{"formula": "CuV2O6", "sg": "P-1", "xc": "HSE06", "remark": "the magnetic order is undecided", "maximum on-site magnetic moment [μ_B]": 0.76, "saturation magnetisation μ_0M_s [T]": 0.10, "measured": "ordered moment = 0.72 μB (for Cu, assuming one of two possible magnetic structures, extrapolated to 0 K, by neutron diffraction, on a powder)"}
{"formula": "MgCo2V2O8", "sg": "C2/m", "xc": "r2SCAN+U", "maximum on-site magnetic moment [μ_B]": 2.59, "saturation magnetisation μ_0M_s [T]": 0.00, "energy gain of the FM state over the most stable alternative spin configuration [meV per magnetic atom]": -1}
{"formula": "V3Co2NiSi3", "sg": "Amm2", "xc": "r2SCAN", "maximum on-site magnetic moment [μ_B]": 1.56, "saturation magnetisation μ_0M_s [T]": 0.00, "spin polarization ratio at the Fermi energy (absolute value) [%]": 0.00, "energy gain of the FM state over the most stable alternative spin configuration [meV per magnetic atom]": -14}
{"formula": "Mn2Ir", "sg": "P4/mmm", "xc": "r2SCAN", "remark": "the magnetic order is undecided", "maximum on-site magnetic moment [μ_B]": 3.78, "saturation magnetisation μ_0M_s [T]": 0.06, "spin polarization ratio at the Fermi energy (absolute value) [%]": 10, "energy gain of the FM state over the most stable alternative spin configuration [meV per magnetic atom]": -280}
{"formula": "Mn3SiSe5", "sg": "P21", "xc": "r2SCAN+rVV10", "maximum on-site magnetic moment [μ_B]": 4.24, "saturation magnetisation μ_0M_s [T]": 0.00, "energy gain of the FM state over the most stable alternative spin configuration [meV per magnetic atom]": -96}
{"formula": "ZrCoPd2", "sg": "Fm-3m", "xc": "r2SCAN", "maximum on-site magnetic moment [μ_B]": 2.18, "saturation magnetisation μ_0M_s [T]": 0.00, "spin polarization ratio at the Fermi energy (absolute value) [%]": 0.00, "energy gain of the FM state over the most stable alternative spin configuration [meV per magnetic atom]": -41}
{"formula": "Ru2VO6", "sg": "Pc", "xc": "r2SCAN+U", "maximum on-site magnetic moment [μ_B]": 0.72, "saturation magnetisation μ_0M_s [T]": 0.00}
{"formula": "Cr4GeSe8", "sg": "F-43m", "xc": "r2SCAN", "remark": "the magnetic order is undecided", "maximum on-site magnetic moment [μ_B]": 2.88, "saturation magnetisation μ_0M_s [T]": 0.00, "spin polarization ratio at the Fermi energy (absolute value) [%]": 0.00, "energy gain of the FM state over the most stable alternative spin configuration [meV per magnetic atom]": -1}
{"formula": "CaMnIrO6", "sg": "P-31c", "xc": "r2SCAN", "maximum on-site magnetic moment [μ_B]": 2.42, "saturation magnetisation μ_0M_s [T]": 0.00, "energy gain of the FM state over the most stable alternative spin configuration [meV per magnetic atom]": -116}
{"formula": "SnVO4", "sg": "Cmmm", "xc": "HSE06", "remark": "the magnetic order is undecided", "maximum on-site magnetic moment [μ_B]": 0.81, "saturation magnetisation μ_0M_s [T]": 0.18, "energy gain of the FM state over the most stable alternative spin configuration [meV per magnetic atom]": 0.0}
{"formula": "Mn2Zn3Sb4", "sg": "Cm", "xc": "r2SCAN+rVV10", "maximum on-site magnetic moment [μ_B]": 4.22, "spin polarization ratio at the Fermi energy (absolute value) [%]": 7}
{"formula": "LiNi6O7", "sg": "R-3", "xc": "r2SCAN", "maximum on-site magnetic moment [μ_B]": 1.51, "saturation magnetisation μ_0M_s [T]": 0.00, "spin polarization ratio at the Fermi energy (absolute value) [%]": 0.00, "energy gain of the FM state over the most stable alternative spin configuration [meV per magnetic atom]": -68}
{"formula": "BiMg2MnO6", "sg": "P1", "xc": "r2SCAN+U", "maximum on-site magnetic moment [μ_B]": 3.32, "saturation magnetisation μ_0M_s [T]": 0.00, "energy gain of the FM state over the most stable alternative spin configuration [meV per magnetic atom]": -18}
{"formula": "Gd2MgZrO6", "sg": "P21/c", "xc": "r2SCANh", "maximum on-site magnetic moment [μ_B]": 6.87, "saturation magnetisation μ_0M_s [T]": 0.00, "energy gain of the FM state over the most stable alternative spin configuration [meV per magnetic atom]": -1}
{"formula": "Hf2Fe2BeSiH2", "sg": "C2/m", "xc": "PBEsol", "remark": "the magnetic order is undecided", "maximum on-site magnetic moment [μ_B]": 0.83, "saturation magnetisation μ_0M_s [T]": 0.27, "spin polarization ratio at the Fermi energy (absolute value) [%]": 13, "energy gain of the FM state over the most stable alternative spin configuration [meV per magnetic atom]": 1}
{"formula": "Nb7Fe6", "sg": "R-3m", "xc": "r2SCAN", "maximum on-site magnetic moment [μ_B]": 2.44, "saturation magnetisation μ_0M_s [T]": 0.00, "spin polarization ratio at the Fermi energy (absolute value) [%]": 0.00, "energy gain of the FM state over the most stable alternative spin configuration [meV per magnetic atom]": -55}